Computed values

r²SCAN gives BaCaO₈Se₂ (space group R-3) a theoretical band gap of 4.80 eV. r²SCAN predicts that Al₉Sc₂Y (space group P4/mmm) has a 4d-projected electron count per Y site in the occupied bands of 2.8, an Y 4d-band center vs. E_F (occupied states) of -2.54 eV, a 3d-projected electron count per Sc site in the occupied bands of 2.2, a Sc 3d-band center vs. E_F (occupied states) of -2.10 eV, a 3p-projected electron count per Al site in the occupied bands of 2.1 and an Al 3p-band center vs. E_F (occupied states) of -3.51 eV. PBEsol+DMFT at 600 K with a fixed double counting predicts that Al₃Cu₆GeNi₂S₁₂ (space group I-4) (double counting: fixed, bands: pbesol, kelvin: 600) has a magnetic-ion share of the DMFT DOS at the gap edge where that share is smaller (0 if gapless or if a wide band sets the gap) of 0.00 %. r²SCAN gives AcCe₂LaN₄ (space group P2/m) a La 5d partial density of states at the Fermi level per eV per La atom of 0.43, a La 4f partial density of states at the Fermi level per eV per La atom of 0.041, a Ce 5d partial density of states at the Fermi level per eV per Ce atom of 0.19, a Ce 4f partial density of states at the Fermi level per eV per Ce atom of 1.63, an Ac 6d partial density of states at the Fermi level per eV per Ac atom of 0.39 and an Ac 5f partial density of states at the Fermi level per eV per Ac atom of 0.043. HSE gives C₂₆H₂₀B₂Cl₂N₄O₄ (space group P-1) a theoretical band gap of 1.89 eV. HSE predicts that BrCl₂Ni (space group P-1) has a theoretical band gap of 2.29 eV. HSE predicts that HfO₅Y₂ (space group C2/c) has an ε(0) of 17.2. r²SCAN gives Ba2AuGe3 (space group Fmmm) an elastic tensor component C11 of 115 GPa, an elastic tensor component C12 of 23.0 GPa, an elastic tensor component C13 of 34.4 GPa, an elastic tensor component C22 of 85.2 GPa, an elastic tensor component C23 of 22.5 GPa and an elastic tensor component C33 of 123 GPa. G0W0 from r2SCAN predicts that Al₂KNaS₂Te₂ (space group P42₁2) has a theoretical E_g (G0W0) of 3.77 eV. r²SCAN predicts that Ti2IrCu (space group Cmcm) has an enthalpy of formation of -0.58 eV atom⁻¹. r²SCAN predicts that the 193Ir Mössbauer spectrum of MgIr2Si2 (space group P4/nmm) has an average isomer shift relative to Ir metal of 0.84 mm/s. r²SCAN gives a neutral vacant phosphorus site (VP) in alpha-BaHfO₈P₂ (P-rich regime) a ΔE_f of 12.66 eV. r²SCAN gives the yttrium-yttrium pair (YHf–YZr) in HZO (HfZrO₄) (space group Pc) (long-range-ordered alloy) a complex binding energy (Y_Hf× + Y_Zr× ⇌ (Y_Hf–Y_Zr)×, positive = bound) of -0.07 eV and a complex binding energy (Y_Hf′ + Y_Zr′ ⇌ (Y_Hf–Y_Zr)′′, positive = bound) of -0.12 eV. r2SCAN+rVV10 gives Se₄SnZr (space group Cmc2₁) a mean Bader charge on zirconium atoms of 1.89 e, a mean Bader charge on tin atoms of 0.82 e and a mean Bader charge on selenium atoms of -0.68 e. dielectric-dependent PBE0 gives a-AlLuO₃ on top of SiGe (remark: a learned potential made the glass; this method failed its lab check) a theoretical E_g of the dielectric of 6.397 eV. r2SCAN+rVV10 predicts that Nb₂NiS₂Se₄ (space group C2/m) has a Nb quadrupolar coupling constant C_Q (absolute value) of 29.9 MHz, a highest pure quadrupole resonance frequency of niobium of 4.69 MHz, an EFG V_zz (S) of -6.55 ×10²¹ V/m², an EFG asymmetry parameter η at the S site of 0.81, a S quadrupolar coupling constant C_Q (absolute value) of 11.0 MHz and a highest pure quadrupole resonance frequency of sulfur of 6.07 MHz. r²SCAN gives chenite (CuH₆O₁₄Pb₄S₂) a Cu magnetic moment of 0.70 μB. r²SCAN predicts that Gd8Sn3O8 (space group C2/m) has an elastic tensor component C11 of 151 GPa, an elastic tensor component C12 of 66.4 GPa, an elastic tensor component C13 of 56.5 GPa, an elastic tensor component C22 of 161 GPa, an elastic tensor component C23 of 60.5 GPa and an elastic tensor component C33 of 141 GPa. r²SCAN predicts that AlSiSr (space group P-6m2) has a phonon free energy F_ph(50 K) of 37 meV atom⁻¹, a phonon free energy F_ph(100 K) of 33 meV atom⁻¹, a phonon free energy F_ph(200 K) of 15 meV atom⁻¹, a phonon free energy F_ph(298 K) of -12 meV atom⁻¹, a phonon free energy F_ph(600 K) of -139 meV atom⁻¹ and a phonon free energy F_ph(1000 K) of -366 meV atom⁻¹. r2SCAN+SOC predicts that BiCa₄NTe (space group Cmcm) has a spin splitting of the valence band of 0.00 meV, a VB spin-splitting coefficient α of 0.00 eV Å, a conduction-band spin splitting of 0.00 meV and a k-linear conduction-band spin-splitting coefficient of 0.00 eV Å. r2SCAN+U predicts that scheelite-type strontium molybdate (space group I4₁/a) has an incompressibility of 73 GPa. As measured, it has a bulk modulus of 73 GPa (from elastic constants compiled in Landolt-Börnstein). Boltzmann equation in r2SCAN+U predicts that Li3Ni5O10 (space group P1) has a κ_C/(κ_P + κ_C) at T = 300 K (r2SCAN+U phonon BTE) of 7.16 % and an average phonon linewidth-to-frequency ratio at 300 K from the Boltzmann transport equation with r2SCAN+U of 1.81 %. r²SCAN predicts that BaMg2In2 (space group I4/mmm) has a lightness (L*) of 80, an a* (CIELAB colour) of -1, a CIELAB b* of 12 and a CIE 1976 a,b chroma of 12. HSE06+SOC gives holes in O₁₂Rh₂Se₄Sr (space group P2/m) a Seebeck coefficient S at T = 600 K and doping concentration 1e+18 cm⁻³ of 744 μV/K, a Seebeck coefficient S at T = 600 K and doping concentration 1e+19 cm⁻³ of 546 μV/K, a Seebeck coefficient S at T = 600 K and doping concentration 1e+20 cm⁻³ of 347 μV/K and a Seebeck coefficient S at T = 600 K and doping concentration 1e+21 cm⁻³ of 147 μV/K. r2SCAN+rVV10 gives wurtzite indium bismuthide an incompressibility of 38 GPa. r²SCAN predicts that a (010)-oriented surface of La₂NiSn₄ (space group Amm2) (9.0 Å thick film) has an electron work function of 3.82 eV. a dielectric-dependent hybrid+SOC gives a LaGaₓIn₁₋ₓO₃ (x = 0.75)/KₓAg₁₋ₓNbO₃ (x = 0.5) heterostructure, pseudomorphic on LaGa₀.₇₅In₀.₂₅O₃(001) a valence band offset of the first layer with respect to the second layer of -0.439 eV, a theoretical energy gap of the first layer of 5.526 eV and a theoretical energy gap of the second layer of 2.718 eV. r2SCAN+rVV10 gives BeCd₃Te₄ (space group P-43m) a theoretical band gap of 1.71 eV. r²SCAN predicts that In₆MgZr₅ (space group C2/m) has a real permittivity ε′ at 633 nm of 3.4 and a dielectric loss factor ε″ at 633 nm wavelength of 20. r²SCAN gives EuLiO₈S₂ (space group P-4n2) an absolute difference between majority- and minority-spin VBM energies of 0.25 eV and an energy of the other spin channel's band edge above the conduction band minimum of 4.06 eV. r²SCAN predicts that GaOSc₄Si (space group Cmcm) has an elastic tensor component C11 of 208 GPa, an elastic tensor component C12 of 54.8 GPa, an elastic tensor component C13 of 55.0 GPa, an elastic tensor component C22 of 158 GPa, an elastic tensor component C23 of 55.1 GPa and an elastic tensor component C33 of 207 GPa. r2SCAN+rVV10 predicts that BiInSn₂Te₄ (space group I-4m2) has a Te 5s partial density of states at the Fermi level per eV per Te atom of 0.019 and a Te 5p partial density of states at the Fermi level per eV per Te atom of 0.11.